BaLaAu$_{2}$Sn$_{2}$ intermetallic in P$\bar{3}$m1 by DFT-PBEsol → elastic stiffness c33 58.52 GPa, elastic stiffness c44 24.08 GPa, polycrystalline Poisson's ratio ν (Hill average) 0.277, longitudinal sound speed in the polycrystalline material 3.238 km/s, transverse sound velocity v$_{t}$ of the polycrystalline aggregate 1.797 km/s, θ$_{D}$^el 197.2 K
NbV$_{2}$Ga intermetallic in P4/mmm by DFT-r2SCAN → ρλ along the worst axis 40.2 ×10⁻¹⁶ Ω m²
titanium vanadium fluoride (TiVF$_{6}$) in R$\bar{3}$ by DFT-HSE06 → calculated bandgap energy 1.37 eV
magnesium zinc oxide (MgZnO$_{2}$) in Pna2$_{1}$ by DFT-HSE06 → calculated bandgap energy 3.87 eV [experiment: Mg0.5Zn0.5O (alloy): band gap = 4.5 eV (film)]
lutetium orthoarsenate in P2/c, on the lattice of LuVO4 by DFT-PBEsol (remark: without LO-TO splitting) → highest-frequency Γ mode without LO–TO splitting 795 1/cm [experiment: unstrained LuAsO4 (I41/amd): highest zone-centre phonon = 905 cm⁻¹ (polarised Raman)]
zirconium nickel nitride (Zr$_{2}$NiN) in Cmcm by DFT-r2SCAN → Drude plasma frequency 3.90 eV, root-mean-square Fermi velocity 3.43 ×10⁵ m/s, bulk resistivity × electron mean free path 12.9 ×10⁻¹⁶ Ω m², ħω_p,min 3.23 eV, ħω_p (max) 4.36 eV, best-axis ρλ 11.2 ×10⁻¹⁶ Ω m²
amorphous Al$_{0.65}$La$_{0.35}$O$_{1.5}$ by r2SCAN+rVV10 (remark: a learned potential made the glass; this method failed its lab check; its conductivities tend to be low) → AF thermal conductivity at 100 K 0.417 W m⁻¹ K⁻¹, AF thermal conductivity at 150 K 0.605 W m⁻¹ K⁻¹, AF thermal conductivity at 200 K 0.744 W m⁻¹ K⁻¹, AF thermal conductivity at 250 K 0.844 W m⁻¹ K⁻¹, AF thermal conductivity at 400 K 1.01 W m⁻¹ K⁻¹, AF thermal conductivity at 500 K 1.06 W m⁻¹ K⁻¹
Mg2MnAl3S8 in R-3m, at 300 K by DFT-r2SCAN (remark: metallic, and in good metals electrons carry most of the heat; the lattice part leaves out scattering by electrons, so may be too high) → κ$_{ph}$ ∥ a 6.3 W m⁻¹ K⁻¹, b-axis lattice thermal conductivity 6.3 W m⁻¹ K⁻¹, lattice thermal conductivity along [001] 5.8 W m⁻¹ K⁻¹
TaNbIn in I4mm by DFT-r2SCAN → ρλ along the worst axis 44.7 ×10⁻¹⁶ Ω m²
Hg$_{3}$Se$_{2}$Te in Cc, (110) facet, outermost layer Hg, subsurface Se and Hg by r2SCAN+rVV10 → electron work function 4.31 eV
La$_{2}$MgPd intermetallic in P4/mmm by DFT-r2SCAN → interband ε$_{2}$ at 3 eV 8.7, interband ε$_{2}$ at 5 eV 7.1
PbFCl-type calcium hydride chloride, at 300 K by DFT-r2SCAN → lattice contribution to the thermal conductivity 5.4 W m⁻¹ K⁻¹, lattice thermal conductivity κ$_{pure}$ of isotopically pure material 5.6 W m⁻¹ K⁻¹, polycrystalline lattice thermal conductivity (100 nm grain size) 4.6 W m⁻¹ K⁻¹, phonon thermal diffusivity 3.1 mm²/s, ρc_v 1.75 MJ/(m³ K), mode-heat-capacity-weighted average anharmonic linewidth as a percentage of frequency 2.0
Ba$_{3}$Sr$_{12}$Mg intermetallic in P4/mmm by DFT-r2SCAN → atomic volume 55.8 A^3/atom
ErTa3O9 in P21/m by DFT-r2SCAN → calculated density 8.93 g/cm3, energy above the convex hull of competing phases 2 meV per atom
SiBCNH$_{3}$Cl$_{5}$ in P2$_{1}$/m by r2SCAN+rVV10 → atomic volume 17.6 A^3/atom [experiment: volume = 18.13 Å³/atom (100 K, diffraction)]
a-TaTbO4/4H-SiC insulator-semiconductor interface by r2SCAN with hybrid band edges (remark: a learned potential made the glass; this method failed a lab check: barrier for electrons; 4f levels left out) → ΔE$_{c}$ (TaTbO$_{4}$ relative to 4H-SiC) 0.274 eV